Calculated properties

- Pt2CuAu8 (C2/m): r2SCAN E_above_hull 48 meV atom⁻¹, cohesion energy 3.87 eV atom⁻¹, density of states at the Fermi level 0.32 per eV per atom, bare electronic specific heat coefficient γ 8.1 mJ/(mol K²), calculated density 18.5 g/cm³, ΔEf with SOC 0.000 eV atom⁻¹
- NiPt (Pmmm): r2SCAN E_above_hull 101 meV atom⁻¹, cohesion energy 5.20 eV atom⁻¹, density of states at the Fermi level 1.20 per eV per atom, bare electronic specific heat coefficient γ 5.66 mJ/(mol K²), calculated density 16 g/cm³, ΔEf with SOC -0.025 eV atom⁻¹; vs observed: NiPt (P4/mmm): formation enthalpy = -0.096 eV/atom (298 K, calorimetry); Pt0.5Ni0.5 (alloy, disordered fcc, Fm-3m): Sommerfeld coefficient = 12.81 mJ/(mol K²) (polycrystal, disordered, low-temperature specific heat)
- LuTiSi (P4/nmm): r2SCAN E_above_hull 0.0 meV atom⁻¹, cohesion energy 5.29 eV atom⁻¹, density of states at the Fermi level 0.44 per eV per atom, bare electronic specific heat coefficient γ 3.15 mJ/(mol K²), calculated density 7.14 g/cm³
- Lu2PtSi (Amm2): r2SCAN E_above_hull 2 meV atom⁻¹, cohesion energy 5.86 eV atom⁻¹, density of states at the Fermi level 0.57 per eV per atom, bare electronic specific heat coefficient γ 5.32 mJ/(mol K²), calculated density 11.49 g/cm³, ΔEf with SOC -1.109 eV atom⁻¹
- Nb5Si2P (I4/mcm): r2SCAN E_above_hull 49 meV atom⁻¹, cohesion energy 6.38 eV atom⁻¹, density of states at the Fermi level 0.52 per eV per atom, bare electronic specific heat coefficient γ 9.84 mJ/(mol K²), calculated density 7.24 g/cm³
- MnRh5Zn2 (I4/mmm): r2SCAN E_above_hull 57 meV atom⁻¹, cohesion energy 4.46 eV atom⁻¹, density of states at the Fermi level 0.82 per eV per atom, bare electronic specific heat coefficient γ 15.44 mJ/(mol K²), calculated density 10.71 g/cm³
- TiWCo4 (F-43m): r2SCAN E_above_hull 113 meV atom⁻¹, cohesion energy 5.28 eV atom⁻¹, density of states at the Fermi level 0.55 per eV per atom, bare electronic specific heat coefficient γ 7.74 mJ/(mol K²), calculated density 10.5 g/cm³, ΔEf with SOC -0.018 eV atom⁻¹
- Ti2VRh5 (Pbam): r2SCAN E_above_hull 0.0 meV atom⁻¹, cohesion energy 5.87 eV atom⁻¹, density of states at the Fermi level 0.53 per eV per atom, bare electronic specific heat coefficient γ 10.08 mJ/(mol K²), calculated density 9.75 g/cm³